Simulation summary

Compound & Symmetry & Case & Method & Remark & Result & experiment \\
\hline
trigonal Ra$_{3}$SeS$_{2}$ & P$\bar{3}$m1 & - & r2SCAN+rVV10 & - & E above hull 3 meV per atom; cohesive energy 4.59 eV per atom; volumetric mass density 6.16 g/cc; formation energy per atom including spin-orbit coupling -2.273 eV per atom & - \\
AcPdSbH & P3m1 & - & r²SCAN & - & N(E$_{F}$) 0.24 per eV per atom & - \\
hexagonal VTe$_{2}$ & P$\bar{6}$m2 & - & r2SCAN+rVV10 & only rough, in a semimetal & middle principal plasma frequency normalised by the highest 0.68 & - \\
tetragonal AlGaCu$_{2}$Ir$_{2}$Ti$_{2}$ & P$\bar{4}$m2 & - & r²SCAN & - & main component V$_{zz}$ of the EFG tensor at Cu -0.27 ×10²¹ V/m²; Cu quadrupolar coupling constant C$_{Q}$ (absolute value) 1.44 MHz; highest Cu NQR frequency 0.723 MHz; main component V$_{zz}$ of the EFG tensor at Ga 0.27 ×10²¹ V/m²; EFG asymmetry parameter η at the Ga site 0.00 & - \\
monoclinic HfCoLi$_{4}$O$_{6}$ & C2 & - & HSE06 & - & magnitude of the largest Co magnetic moment within atomic spheres 1.07 Bohr magnetons & - \\
monoclinic RhCuBi$_{2}$O$_{6}$ & P2$_{1}$/c & - & r²SCAN & - & calculated fundamental gap including spin–orbit effects 0.00 eV & - \\
AuGeAs & C2 & interstitial H, in the growth that favours it most & r2SCAN with HSE06 band edges & - & E$_{f}$(q = +1, E$_{F}$ = E$_{VBM}$) 1.28 eV; E$_{f}$(q = 0, E$_{F}$ = E$_{VBM}$) 1.73 eV; E$_{f}$(q = -1, E$_{F}$ = E$_{VBM}$) 2.83 eV & - \\
2H-MoTe2 & P63/mmc & -1% uniaxial strain along [1-100] & r2SCAN0 & - & calculated direct band gap 2.220 eV & unstrained MoTe2 (P63/mmc): smallest direct gap = 1.03 eV (room-temperature photoluminescence) \\
rhombohedral W$_{3}$Sc$_{2}$Ba$_{6}$O$_{18}$ & R$\bar{3}$m & - & r²SCAN & - & Ba RMS displacement per axis at 0 K 0.036 Å; Sc RMS displacement per axis at 0 K 0.039 Å; W RMS displacement per axis at 0 K 0.026 Å; O RMS displacement per axis at 0 K 0.058 Å & - \\
monoclinic C$_{8}$H$_{12}$N$_{2}$S$_{4}$ & P2$_{1}$/c & - & r2SCAN+rVV10 & - & avg. Bader charge (C) 0.16 e; avg. Bader charge (H) 0.07 e; avg. Bader charge (N) -1.24 e; avg. Bader charge (S) 0.09 e & - \\
P-4m2 InGaP2(100) [zincblende (110)] on I41/a SrAu2O4(110) & - & - & r2SCAN+rVV10 & - & ideal work of separation 2.50 J m⁻²; shortest interfacial contact distance 1.55 Å; dipole potential step across the interface 0.73 eV & - \\
CdHf3N4 & Pm-3m & - & G₀W₀@r2SCAN & - & G0W0 quasiparticle lifetime of electrons 2 eV above the Fermi level 9.4 fs; λ$_{IMFP}$ of electrons at an energy of 2 eV (G0W0) 5.3 nm; λ$_{IMFP}$ of electrons at an energy of 5 eV (G0W0) 1.3 nm; G0W0 quasiparticle lifetime of holes 2 eV below the Fermi level 12.3 fs; inelastic mean free path (IMFP) of 2 eV holes from G₀W₀ 8.3 nm & - \\
β-CdP2 & P43212 & interstitial Ag & r2SCAN, against HSE06's band edges & - & donor level below the CBM 0.47 eV; E$_{A}$ − E$_{V}$ 1.94 eV; deepest defect level measured from the nearest band edge 0.47 eV & - \\
hexagonal GaCaGe & P6$_{3}$/mmc & - & r²SCAN & - & unscreened intraband plasma energy 2.24 eV; minimum principal-axis bare plasma energy ħω_p,min 1.83 eV; lowest plasmon frequency 13.74 eV; solar absorptance of an opaque sample 49 %; visible light transmittance of a 10 nm film 22 %; spectral width of the indefinite-permittivity range 0.00 eV & - \\
monoclinic Zr$_{2}$CoS$_{4}$ & Cm & - & r²SCAN & - & μ$_{0M}$ 0.086 T & - \\
Ca2LaTaN4 & Pmn21 & at 300 K & r²SCAN & - & phononic part of the thermal conductivity 9.3 W m⁻¹ K⁻¹; lattice thermal conductivity κ$_{l}$ in the absence of isotopic disorder 9.4 W m⁻¹ K⁻¹; lattice thermal conductivity at a grain size of 100 nm 5.2 W m⁻¹ K⁻¹; lattice thermal diffusivity (D$_{lat}$) 5.0 mm²/s; volumetric heat capacity at constant volume 1.86 MJ/(m³ K); heat-capacity-weighted anharmonic linewidth (% of frequency) 1.4 & - \\
triclinic ScPSe$_{3}$S & P$\bar{1}$ & - & r2SCAN+rVV10 & - & main component V$_{zz}$ of the EFG tensor at S 17.4 ×10²¹ V/m²; EFG asymmetry parameter η at the S site 0.14; S quadrupolar coupling constant C$_{Q}$ (absolute value) 29.2 MHz; highest S NQR frequency 14.6 MHz & - \\
monoclinic CdAg$_{2}$SiTe$_{3}$S & Cm & n-type carriers & r2SCAN + spin-orbit coupling & The undoped crystal's own electrons and holes change the coefficient by 10 μV/K or more up to 10¹⁸ per cm³ at 900 K, and the second set's often at heavier doping and lower temperature too. Those values hang on the gap, and on giving electrons and holes the same relaxation time. r2SCAN usually makes a gap too narrow. HSE06 gives these bands a gap of 1.13 eV & peak relaxation-time-normalized power factor at 300 K with S at least 100 μV K⁻¹ in absolute value 1.4 ×10¹⁰ W/(m K² s); peak relaxation-time-normalized power factor at 600 K with S at least 100 μV K⁻¹ in absolute value 8.3 ×10¹⁰ W/(m K² s); peak relaxation-time-normalized power factor at 900 K with S at least 100 μV K⁻¹ in absolute value 25 ×10¹⁰ W/(m K² s) & - \\
ZrSi2-type HfGe$_{2}$ & - & dilute-limit Ru incorporation & r²SCAN & it replaces Ge; with a chemical potential of -0.06 eV for the replaced atom & E$_{sol}$ relative to the pure solute element 0.22 eV & - \\
L12 AgPd$_{3}$ & - & - & PBEsol+SOC & - & electronic DOS in a window of about ±0.2 eV centered on the Fermi energy 1.042 states/eV per atom & - \\
LaAg3Ga & Cmcm & - & r²SCAN & - & unscreened intraband plasma energy 3.97 eV; minimum principal-axis bare plasma energy ħω_p,min 3.65 eV; lowest plasmon frequency 10.07 eV; −ε′/ε″ (633 nm) 0.68; solar absorptance of an opaque sample 33 %; visible light transmittance of a 10 nm film 38 % & - \\
cubic Ta(110) deposited on orthorhombic LiB$_{3}$O$_{5}$(100) & - & - & r2SCAN+rVV10 & - & shortest interfacial contact distance 2.06 Å; dipole potential step across the interface 1.06 eV & - \\
orthorhombic Be$_{4}$Po$_{3}$Se & Pmn2$_{1}$ & - & HSE06+D3 & - & magnetic moment 0.0 μ_B/atom & - \\
tetragonal HgMgS$_{2}$ & P$\bar{4}$m2 & - & r2SCAN + spin-orbit coupling & - & thermoelectric power of the undoped crystal at 900 K -594 uV/K & - \\
BaSnS2 & P21/c & (001) surface, ending in S over Sn & r2SCAN+rVV10 & - & E$_{SS}$ − E$_{V}$ (filled surface states) 0.26 eV; energy of the lowest unoccupied surface state below the CBM 0.44 eV; directionally averaged tensile surface stress 0.2 N/m & - \\
La2NiCuBi4 & P-4m2 & - & r2SCAN+rVV10 & - & ε″ (interband, 3 eV) 13; ε″ (interband, 5 eV) 7.7 & - \\
triclinic FrCmCl$_{4}$ & P$\bar{1}$ & - & r2SCAN+rVV10 & - & Fr phonon band center 44 cm⁻¹; average phonon frequency ⟨ω⟩ for Cm atoms 83 cm⁻¹; Cl phonon band center 158 cm⁻¹ & - \\
trigonal Ga$_{2}$Zn$_{2}$AlBa & P$\bar{3}$m1 & - & PET-OMat-S (machine-learned potential) & without LO-TO splitting & highest optical phonon frequency at Γ 181 cm⁻¹ & - \\
FrCuCl3 & C2/c & - & r2SCAN+rVV10 & - & CBM effective mass 7.80 m_0 & - \\
SrSnV2O8 & C2/c & La on Sr's site, in the growth that favours it most & r2SCAN with HSE06 band edges & further charges may be stable & E$_{f}$(q = +1, E$_{F}$ = E$_{VBM}$) -2.64 eV; E$_{f}$(q = 0, E$_{F}$ = E$_{VBM}$) 1.07 eV & - \\
Fm-3m KCl(110) on P-62m NaO(10-10) & - & - & r2SCAN+rVV10 with HSE06 band edges & - & valence band offset (KCl relative to NaO) -2.64 eV; conduction band offset (KCl relative to NaO) -0.0229 eV & - \\
trigonal FeBi$_{3}$Sr$_{2}$O$_{12}$ & P$\bar{3}$1m & pH: 7 & a Pourbaix diagram (r2SCAN, with tabulated energies of ions and oxides) & - & Gibbs free energy relative to the stable Pourbaix phases at 1.23 V and pH 7 0.16 eV per atom; dissolved plus gaseous atom fraction on an O- and H-free basis (pH = 7, E = 1.23 V) 33 %; volume ratio of oxygen-containing solid products to the parent phase at pH 7 and 1.23 V 0.6 & - \\